Calculated properties

* LiGd2OsO6 (space group P21/c, No. 14): r2SCAN average Bader volume per Li atom 2.9 Å^3, average Bader volume per Gd atom 14.0 Å^3, average Bader volume per Os atom 10.4 Å^3, average Bader volume per O atom 12.5 Å^3
* Rb2YGaSi4O12 (space group C2/c, No. 15): r2SCAN shifted to the HSE06 gap direct absorption onset at α = 1 μm⁻¹ 6.79 eV, calculated E_onset − Eg 0.79 eV, direct absorption onset at α = 10 μm⁻¹ 7.87 eV, coefficient of direct absorption for 589 nm light 0.00 per μm, maximum theoretical PV efficiency for a 0.5-micrometer-thick absorber (direct absorption only) 0.0 %
* beta-gallium oxide (space group C2/m, No. 12), beryllium–hydrogen defect pair (Be_Ga–H_i): PBE0 complex binding energy (Be_Ga^0 + H_i^1+ → (Be_Ga-H_i)^1+, positive if bound) 0.33 eV, complex binding energy (Be_Ga^1- + H_i^1+ → (Be_Ga-H_i)^0, positive if bound) 0.97 eV
* B20 RuGe: PBEsol formation energy -0.32 eV/atom
* AgAu4Zn5 (space group P4/mmm, No. 123): r2SCAN reflectance dip wavelength 450 nm, reflectivity at the dip 63 %
* tungsten oxytetrabromide (WOBr4) (space group I4, No. 79), bromine antisite on the oxygen site: r2SCAN+rVV10 with HSE06 band edges ε(1+/0) − Ev 1.52 eV, Ec − ε(1+/0) 0.28 eV
* InF3 (space group R-3c): r2SCAN (remark: doubtful: the pseudopotential, basis or grid may have caused an error) volume per atom 14.6 Å^3/atom [lab value: volume = 15.19 Å³/atom (diffraction)]
* P21/c La2SiO5(10-1) on Fm-3m LaN(100): r2SCAN+rVV10 ideal work of separation 0.75 J m⁻², closest atomic contact across the interface 2.40 angstrom, interface dipole (ID) 0.59 eV
* Sc3As2S (space group C2/m, No. 12): LDA mean density of states in a window of roughly ±0.4 eV centred on EF 0.305 states/eV per atom
* Bi4(BO3)4(O2) (space group P-1, No. 2): r2SCAN calculated band-gap energy 0.60 eV
* FrRbSe3S (space group Cm, No. 8): HSE06 calculated band-gap energy 0.00 eV
* NaLi4ReO6 (space group C2/m, No. 12): HSE06 calculated direct band gap 3.71 eV, calculated Eg^SOC 3.63 eV, calculated SOC-corrected minimum direct gap 3.63 eV